Simulation summary

orthorhombic Y₂Pt₃NiGe₄ (#21), Ga_Ge (site 2 of 3), 1 in 12
functional: DFT (r2SCAN)
substitution energy: -0.57 eV

scheelite-type ScVO₄, at 300 K
functional: DFT (r2SCAN)
50% thermal conductivity accumulation frequency: 112 1/cm
90% thermal conductivity accumulation frequency: 304 1/cm

rhombohedral ZnInGaO₄ (#160)
functional: DFT (r2SCAN)
piezoelectric stress coefficient e_33 maximized over crystal orientation: 0.66 C m⁻²
largest longitudinal piezoelectric charge coefficient: 4.3 pC/N
highest piezoelectric d constant for shear deformation: 6.4 pC/N
abs(d_h): 0.3 pC/N
highest longitudinal piezoelectric coefficient g: 36.6 mV m/N
highest thickness coupling coefficient k_t²: 1.4 %

triclinic C₁₀H₁₀N₆ (#2)
functional: r2SCAN+rVV10
energy spacing of the two uppermost valence bands: 0.01 eV

Zr3Rh2PdAl3 (P-62m)
functional: DFT (r2SCAN)
bulk modulus B_0: 155 GPa

monoclinic K₂Cu₂ThS₄ (#12)
functional: DFT (r2SCAN)
energy spacing of the two uppermost valence bands: 0.28 eV

tetragonal Hf₂PdGa₂ (#127)
functional: DFT (r2SCAN)
5d orbital population per Hf atom (occupied states): 3.0
hafnium 5d band centre (filled states only, Fermi level at zero): -2.18 eV
4d orbital population per Pd atom (occupied states): 9.1
palladium 4d band centre (filled states only, Fermi level at zero): -3.59 eV
4s orbital population per Ga atom (occupied states): 1.0
gallium 4s band centre (filled states only, Fermi level at zero): -7.15 eV

monoclinic AgMg₂InSe₄ (#8)
functional: hybrid DFT (HSE06)
phonon thermal conductivity in the direction of highest conductivity at room temperature from HSE06 Boltzmann transport calculations: 2.16 W/(m·K)

arsenopyrite-type FeAsSe(010), 14.5 Å film
functional: WC
work function: 4.66 eV

monoclinic AgAuZn₄ (#12)
functional: DFT (r2SCAN)
reflectivity (450 nm): 68 %
reflectivity (550 nm): 68 %
reflectivity (633 nm): 72 %
reflectivity (650 nm): 73 %

orthorhombic PbHfS₃ (#62)
functional: DFT (r2SCAN)
mean atomic volume: 24.3 Å^3/atom
measured: volume = 23.40 Å³/atom (diffraction)

trigonal Ba₂CaSe₃ (#164)
functional: r2SCAN0
theoretical E_g (direct): 4.183 eV